When Sc<sub>4</sub>Mo<sub>2</sub>Sn<sub>3</sub>C<sub>3</sub> (space group #15) is calculated with DFT-HSE06, the computed energy band gap is 0.0 eV. When Ag<sub>3</sub>V<sub>4</sub>S<sub>8</sub> (space group #8) is calculated with r2SCAN shifted to the HSE06 gap, the refractive index along the b axis at 589 nm is 2.25, the refractive index at 589 nm at 24° to the c axis is 3.48 and the 589 nm refractive index along an indicatrix axis inclined at 54° to a is 3.76. When Mg<sub>3</sub>ZrTi<sub>2</sub>N<sub>6</sub> (space group #12) is calculated with BLYP, the hole conductivity effective mass (directional harmonic mean) is 0.446 m₀ and the ΔH<sub>mix</sub> relative to MgTiN<sub>2</sub> (R-3m) and MgZrN<sub>2</sub> (R-3m) is 19.62 meV atom⁻¹. When Pt2Si (space group I4/mmm) (+1.2% biaxial strain in the (100) plane) is calculated with DFT-r2SCAN, the V/N is 16 Å³ per atom. Measurements on unstrained Pt2Si (I4/mmm) find a volume of 15.49 Å³/atom (diffraction). When BaAsF (space group #12) is calculated with r2SCAN+rVV10, the formation enthalpy is -2.5 eV/atom. When monolayer MoTe2 on PtTe2 is calculated with r2SCAN+rVV10, the unrelaxed work of separation W<sub>sep</sub> is 0.279 J/m2, the height of the monolayer above the substrate surface is 3.711 Å, the contact work function is 4.387 eV and the vacuum level change (sheet-covered minus bare surface) is -0.102 eV. We ran DFT-r2SCAN on the (001) surface of Ca8Y (space group I4/mmm) (5.4 Å film) and found that its average nearest-neighbor distance is 3.697 Å, its distance between the top and bottom atomic planes of the slab is 2.740 Å and its minimum distance between any two atoms is 3.621 Å. We ran PBEsol+DMFT at 600 K with a fixed double counting, paramagnetic on Ni<sub>3</sub>BeSi<sub>4</sub> (space group #166) and found that its energy gap from paramagnetic DMFT is 0.0 eV, its DMFT mass renormalization is 1.06, its DMFT Sommerfeld coefficient C<sub>el</sub>/T per formula unit is 6.3 mJ/(mol K²), its largest DMFT instantaneous on-site magnetic moment (z component) is 0.97 μ_B and its maximum single-axis long-lived local moment of the paramagnetic phase from DMFT is 0.02 μ_B. We ran r2SCAN with HSE06 band edges on the V<sub>Ca</sub> defect in Ca<sub>3</sub>BN<sub>3</sub> (space group #123) (2h site at (0.5, 0.5, 0.28), under the most favorable growth conditions for the defect) and found that its energy of formation for net charge 0 with the electron chemical potential at the VBM is 3.13 eV, its energy of formation for net charge -1 with the electron chemical potential at the VBM is 3.18 eV and its energy of formation for net charge -2 with the electron chemical potential at the VBM is 3.38 eV. When amorphous iron-tantalum-boron (68 at.% Fe, 6 at.% Ta and 26 at.% B) is calculated with DFT-r2SCAN (remark: a learned potential made the glass), the isochoric specific heat capacity from harmonic phonons at 500 K is 0.451 J/(g K) and the isochoric specific heat capacity from harmonic phonons at 600 K is 0.460 J/(g K). We ran r2SCAN + SOC on Ti2CrRh (space group P4/mmm) and found that its magnetic anisotropy constant K is 0.14 MJ/m³, its magneto-crystalline anisotropy energy E<sub>MCA</sub> is 0.052 meV per magnetic atom and its spin-only magnetisation is 0.18 T. We ran r2SCAN+rVV10 on 121Sb Mössbauer spectroscopy of Sr<sub>6</sub>Sb<sub>3</sub>O<sub>2</sub> (space group #139) and found that its ⟨δ⟩ relative to InSb is 1.19 mm/s. We ran PET-OMAD-S (machine-learned potential) on NaSr<sub>2</sub>LaSe<sub>4</sub> (space group #10) (-1% biaxial strain parallel to (001)) and found that its strain energy per atom is 1.087 meV atom⁻¹ and its mean biaxial stress (tension positive) is -0.628 GPa. When CaPu<sub>2</sub>F<sub>7</sub> (space group #166) is calculated with r2SCAN+U, the minimum calcium–fluorine bond distance d<sub>min</sub> is 2.28 Å and the minimum plutonium–fluorine bond distance d<sub>min</sub> is 2.29 Å. We ran DFT-r2SCAN on La2Pd3SnGe4 (space group P-4m2) and found that its interband imaginary permittivity ε″ at 0.5 eV is 59, its interband imaginary permittivity ε″ at 0.75 eV is 31, its interband imaginary permittivity ε″ at 1 eV is 27, its interband imaginary permittivity ε″ at 1.25 eV is 26, its interband imaginary permittivity ε″ at 1.5 eV is 21 and its interband imaginary permittivity ε″ at 2 eV is 23. We ran DFT-r2SCAN on D023 MnPd<sub>3</sub> and found that its formation enthalpy is -0.4 eV/atom. We ran DFT-r2SCAN on Ti2PdAu (space group P4/mmm) and found that its electronic density of states at the Fermi level N(E<sub>F</sub>) is 0.78 per eV per atom. When Cd<sub>3</sub>Te<sub>2</sub>S (space group #156) is calculated with DFT-r2SCAN, the bulk modulus K is 45 GPa. When the (010) surface of LaRhO3 (space group Pnma) (ending in half a plane of Rh over O) is calculated with DFT-r2SCAN, the unoccupied surface-state depth (E<sub>c</sub> − E<sub>ss</sub>) is 0.29 eV and the direction-averaged surface stress (tensile positive) is -0.1 N/m. We ran r2SCAN+DMFT at 600 K with a fixed double counting on Mn<sub>2</sub>SiC (space group #166) (double counting: fixed, bands: r2scan, kelvin: 600) and found that its percentage of magnetic-ion-derived states at the poorer edge of the DMFT gap E<sub>g</sub>, reported as 0 if E<sub>g</sub> is zero or set by a wide band is 0.00 %. We ran DFT-r2SCAN on Zr2Zn3Ga3 (space group Pmmm) and found that its energy below which phonons contribute half of the electrical resistivity at 77 K is 16 meV. We ran DFT-r2SCAN on Ca4Cu2Ga3 (space group C2/m) and found that its CIE 1976 lightness is 83, its redness (a*) is -1, its b* value is 11 and its CIELAB chroma C* is 11. We ran DFT-r2SCAN on Ba<sub>4</sub>Nb<sub>2</sub>O<sub>9</sub> (space group #176) and found that its position of the strongest infrared absorption band is 619 cm⁻¹, its maximum IR mode intensity is 5460 km/mol, its total infrared intensity is 13485 km/mol and its highest infrared-active longitudinal optical mode frequency is 773 cm⁻¹. When a two-dimensional crystal of In<sub>3</sub>Ga<sub>3</sub>SSe<sub>5</sub> (space group #8) (1 monolayer) is calculated with r2SCAN+rVV10, the energy of cleavage is 0.2 J/m2. When Mn<sub>2</sub>Al (space group #139) is calculated with DFT-r2SCAN, the bulk modulus K is 87 GPa. When Mg<sub>6</sub>SSe<sub>2</sub>Te<sub>3</sub> (space group #6) (+2.4% biaxial strain parallel to (100)) is calculated with PBE0, the computed direct gap E<sub>g</sub>,dir is 3.508 eV. We ran r2SCAN + SOC on Bi<sub>3</sub>In<sub>5</sub>S<sub>12</sub> (space group #12) and found that its S<sub>undoped</sub>(900 K) with DOS scattering is -732 μV/K. When Mn<sub>3</sub>OF<sub>5</sub> (space group #2) is calculated with DFT-HSE06, the largest unsigned sphere-projected magnetic moment among manganese sites is 4.23 μ_B. We ran DFT-r2SCAN on the (101) surface plane of ScGeSe (space group #129) (outermost layer Se, subsurface Ge) and found that its outward relaxation of surface Se atoms relative to the slab center is 0.27 Å. We ran r2SCAN+rVV10 on Y2AtCl2 (space group C2/m) and found that its average QTAIM charge of Y is 1.16 e, its average QTAIM charge of At is -0.65 e and its average QTAIM charge of Cl is -0.83 e. We ran r2SCAN0 on Nd<sub>2</sub>Te<sub>3</sub> (space group #62) and found that its cell length a is 12.306 Å, its lattice constant b is 4.426 Å and its unit-cell parameter c is 12.061 Å. Experiment gives it a = 12.186, b = 4.387, c = 11.869 Å (153 K, diffraction, on the paper's own axes). We ran DFT-r2SCAN on MgHf2ZrIr4 (space group R-3m) and found that its Hf 5d electron count per atom (filled states) is 3.0, its occupied Hf 5d band center relative to the Fermi level is -3.77 eV, its Zr 4d electron count per atom (filled states) is 3.0, its occupied Zr 4d band center relative to the Fermi level is -3.98 eV, its Ir 5d electron count per atom (filled states) is 8.1 and its occupied Ir 5d band center relative to the Fermi level is -3.58 eV.